SnPd6Ba2As (R-3m, No. 166)
functional: r2SCAN meta-GGA
energy above the convex hull: 33 meV/atom
cohesive energy (E_coh): 4.17 eV atom⁻¹
D(E_F): 0.43 per eV per atom
bare electronic specific heat coefficient γ: 10.1 mJ/(mol K²)
crystal density: 7.99 g/cm^3
formation enthalpy with spin-orbit coupling: -0.681 eV atom⁻¹

Au3Nb (Pmmn, No. 59)
functional: PBEsol+DMFT
Sommerfeld coefficient: 3.780 mJ/(mol K²)

PtPb2LiO6 (P21/c, No. 14)
functional: r2SCAN meta-GGA
energy above the convex hull: 14 meV/atom
cohesive energy (E_coh): 4.11 eV atom⁻¹
D(E_F): 0.23 per eV per atom
bare electronic specific heat coefficient γ: 5.4 mJ/(mol K²)
crystal density: 9.73 g/cm^3
formation enthalpy with spin-orbit coupling: -1.067 eV atom⁻¹

ZnCu2Ca2 (C2/c, No. 15)
functional: r2SCAN meta-GGA
energy above the convex hull: 8 meV/atom
cohesive energy (E_coh): 2.86 eV atom⁻¹
D(E_F): 0.46 per eV per atom
bare electronic specific heat coefficient γ: 5.45 mJ/(mol K²)
crystal density: 4.39 g/cm^3

PtFe2 (Immm, No. 71)
functional: r2SCAN meta-GGA
energy above the convex hull: 32 meV/atom
cohesive energy (E_coh): 5.22 eV atom⁻¹
D(E_F): 0.55 per eV per atom
bare electronic specific heat coefficient γ: 3.87 mJ/(mol K²)
crystal density: 12.71 g/cm^3
formation enthalpy with spin-orbit coupling: -0.212 eV atom⁻¹

C15 Ni2Ca (Fd-3m, No. 227)
functional: PBEsol+DMFT
Sommerfeld coefficient: 11.190 mJ/(mol K²)
expt.: Sommerfeld coefficient = 18 mJ/(mol K²) (by relaxation calorimetry, on a single crystal)

MoLu2O5 (C2/m, No. 12)
functional: PET-MAD, harmonic, on a structure that the potential relaxed and DFT didn't
ω_upper/ω_lower of the lowest phonon gap (MLIP, 1 if none): 1.06
zero-point energy from a machine-learned potential: 60.1 meV/atom
S_vib (298 K, MLIP): 168.0 J/(mol K)

Sn3In3La10 (P-62m, No. 189)
functional: r2SCAN meta-GGA
energy above the convex hull: 38 meV/atom
cohesive energy (E_coh): 4.17 eV atom⁻¹
D(E_F): 0.67 per eV per atom
bare electronic specific heat coefficient γ: 25.4 mJ/(mol K²)
crystal density: 6.21 g/cm^3
formation enthalpy with spin-orbit coupling: -0.661 eV atom⁻¹

TiZrC2 (P-3m1, No. 164), in the ZrTiN2 lattice
functional: PBEsol+DMFT
Sommerfeld coefficient: 1.332 mJ/(mol K²)

IrCo3Ag4Te8 (R-3m, No. 166)
functional: PBEsol+DMFT
Sommerfeld coefficient: 16.29 mJ/(mol K²)

Fe6B2P (Immm, No. 71)
functional: r2SCAN meta-GGA
energy above the convex hull: 104 meV/atom
cohesive energy (E_coh): 5.03 eV atom⁻¹
D(E_F): 0.53 per eV per atom
bare electronic specific heat coefficient γ: 11.34 mJ/(mol K²)
crystal density: 7.25 g/cm^3

ReDy3O7 (C2221, No. 20)
functional: r2SCAN meta-GGA
S_vib at 50 K: 20 J/(mol K)
S_vib at 100 K: 68 J/(mol K)
S_vib at 200 K: 163 J/(mol K)
S_vib at 298 K: 242 J/(mol K)
S_vib at 600 K: 409 J/(mol K)
S_vib at 1000 K: 543 J/(mol K)

Ti5Co7 (P-3m1)
functional: r2SCAN meta-GGA
energy above the convex hull: 130 meV/atom
cohesive energy (E_coh): 4.92 eV atom⁻¹
D(E_F): 0.97 per eV per atom
bare electronic specific heat coefficient γ: 27.4 mJ/(mol K²)
crystal density: 7.03 g/cm^3

Sn2RuTh6 (P-62m, No. 189)
functional: r2SCAN meta-GGA
energy above the convex hull: 13 meV/atom
cohesive energy (E_coh): 5.86 eV atom⁻¹
D(E_F): 0.89 per eV per atom
bare electronic specific heat coefficient γ: 18.90 mJ/(mol K²)
crystal density: 10.97 g/cm^3
formation enthalpy with spin-orbit coupling: -0.490 eV atom⁻¹

GeSi3O8 (P2/m, No. 10)
functional: r2SCAN meta-GGA
softest optical mode frequency at q = 0 (negative if unstable): 212.8 cm-1
directionally averaged linear coefficient of thermal expansion (CTE) at 300 K: 4.165 10⁻⁶/K
heat-capacity-weighted average of the mode Grüneisen parameters at 300 K: 1.228
heat capacity at 300 K under constant pressure: 175.2 J/(mol K)
entropy at 298.15 K: 114.11 J/(mol K)

Sr2PF (Pmmn, No. 59)
functional: r2SCAN, harmonic
r2SCAN ratio of the top to the bottom of the first phonon gap (1 if gapless): 1
vibrational zero-point energy at the r²SCAN level: 30.9 meV/atom
lattice vibrational entropy (r2SCAN, T = 298 K): 134.8 J/(mol K)

MnPd12Bi3 (P4/mmm)
functional: r2SCAN meta-GGA
energy above the convex hull: 4 meV/atom
cohesive energy (E_coh): 3.98 eV atom⁻¹
D(E_F): 0.25 per eV per atom
bare electronic specific heat coefficient γ: 9.4 mJ/(mol K²)
crystal density: 12.22 g/cm^3
formation enthalpy with spin-orbit coupling: -0.231 eV atom⁻¹

AlAg4Mg (Amm2, No. 38)
functional: r2SCAN meta-GGA
energy above the convex hull: 23 meV/atom
cohesive energy (E_coh): 2.89 eV atom⁻¹
D(E_F): 0.28 per eV per atom
bare electronic specific heat coefficient γ: 3.96 mJ/(mol K²)
crystal density: 7.85 g/cm^3

Y2NbNi9 (P4/mmm)
functional: r2SCAN meta-GGA
energy above the convex hull: 120 meV/atom
cohesive energy (E_coh): 4.92 eV atom⁻¹
D(E_F): 0.23 per eV per atom
bare electronic specific heat coefficient γ: 6.4 mJ/(mol K²)
crystal density: 8.32 g/cm^3

PtIrTe6 (R-3)
functional: r2SCAN+rVV10
energy above the convex hull: 85 meV/atom
cohesive energy (E_coh): 3.81 eV atom⁻¹
D(E_F): 0.35 per eV per atom
bare electronic specific heat coefficient γ: 6.72 mJ/(mol K²)
crystal density: 9.48 g/cm^3
formation enthalpy with spin-orbit coupling: -0.211 eV atom⁻¹

PtMgGe (F-43m, No. 216)
functional: r2SCAN meta-GGA
energy above the convex hull: 37 meV/atom
cohesive energy (E_coh): 4.37 eV atom⁻¹
D(E_F): 0.43 per eV per atom
bare electronic specific heat coefficient γ: 3.03 mJ/(mol K²)
crystal density: 8.81 g/cm^3
formation enthalpy with spin-orbit coupling: -0.596 eV atom⁻¹

Pd4Mg3As (R-3m, No. 166)
functional: r2SCAN meta-GGA
energy above the convex hull: 50 meV/atom
cohesive energy (E_coh): 3.67 eV atom⁻¹
D(E_F): 0.28 per eV per atom
bare electronic specific heat coefficient γ: 5.20 mJ/(mol K²)
crystal density: 7.63 g/cm^3

Ni2Li3SbO6 (C2/m, No. 12)
functional: r2SCAN+U
S_vib at 50 K: 7 J/(mol K)
S_vib at 100 K: 36 J/(mol K)
S_vib at 200 K: 125 J/(mol K)
S_vib at 298 K: 206 J/(mol K)
S_vib at 600 K: 388 J/(mol K)
S_vib at 1000 K: 534 J/(mol K)

kyawthuite (BiSbO4)
functional: r2SCAN meta-GGA
average atomic volume at 300 K: 13.30 Å³/atom
theoretical density at a temperature of 300 K: 8.21 g/cm^3
static bulk modulus: 83 GPa
bulk modulus (0 K): 81 GPa
bulk modulus (300 K): 78 GPa
isobaric heat capacity at 300 K: 116.4 J/(mol K)
expt.: volume = 12.86 Å³/atom (293 K, diffraction)